First-principles data

compound	symmetry	lab value	functional	theoretical smallest direct band-gap energy E_g,dir [eV]
Ra2LuNbO6	Fm-3m	-	HSE	4.54
TlScS2	P63/mmc	-	HSE	2.64
UO3	P2/m	UO3 (P21): band gap = 2.17 eV (experimental value quoted from Idriss)	HSE	3.74
NbO2I	Ama2	-	HSE	1.81